First-principles data

Task: estimate the r2SCAN meta-GGA result for InGa6As5Sb2 (Imm2) (-1% (001) biaxial strain).
Answer: volume 24.9 Å³ per atom

Task: estimate the PET-OMAD-S (machine-learned potential) result for HfHgSe2 (R-3m).
Answer: volume 28.4 Å³ per atom

Q: What does r²SCAN+rVV10 give for Ag2PtBr6 (R-3)?
A: The volume is 26.0 Å³ per atom.

Q: What does r²SCAN+rVV10 give for MnSnTaS6 (P3m1)?
A: The volume is 20.3 Å³ per atom.

Task: estimate the r²SCAN+rVV10 result for NaLiY2Te4 (P2/m).
Answer: volume 29.8 Å³ per atom

Q: What does r2SCAN meta-GGA give for Li8Sb2S (Immm)?
A: The volume is 17.7 Å³ per atom.

Q: What does r2SCAN meta-GGA give for VFe2Pt3 (P4/mmm)?
A: The volume is 13.9 Å³ per atom.

Q: What does r²SCANh give for Rb2ZnO2 (Ibam)?
A: The volume is 18.7 Å³ per atom.
As measured, Rb2ZnO2 (P21/c) has a volume of 21.15 Å³/atom (diffraction).

Q: What does HSE06 hybrid DFT give for Nb3RuMo4 (P4/mmm)?
A: The volume is 16.0 Å³ per atom.

Q: What does r²SCAN+rVV10 give for PuICl2 (Cmcm)?
A: The volume is 27.2 Å³ per atom.

Q: What does r2SCAN meta-GGA give for P9Se4S2 (P-1)?
A: The volume is 22.2 Å³ per atom.

Task: estimate the HSE06+D3(BJ) result for C18H10F3NO6S4 (P-1) (at 3 gigapascals) (remark: doubtful: the cell isn't fully relaxed).
Answer: volume 10.0 Å³ per atom
In experiments on C18H10F3NO6S4 (P-1) at ambient pressure, the volume is 11.74 Å³/atom (300 K, diffraction).

Q: What does PBEsol+D3 give for h-BN-type magnesium oxide (at 4 gigapascals)?
A: The volume is 10.6 Å³ per atom.
Experiment gives MgO (Fm-3m) at ambient pressure a volume of 9.35 Å³/atom (300 K, diffraction).

Task: estimate the r²SCAN+rVV10 result for CoGeNS2 (C2/m).
Answer: volume 14.0 Å³ per atom

Task: estimate the r2SCAN meta-GGA result for InGa6As7 (R3m).
Answer: volume 23.5 Å³ per atom

Task: estimate the PET-OMat-S+D3(BJ) (machine-learned potential) result for thiourea phase V (CH4N2S) (at 4 gigapascals).
Answer: volume 8.6 Å³ per atom
As measured, CH4N2S (Pnma) at ambient pressure has a volume of 11.27 Å³/atom (diffraction).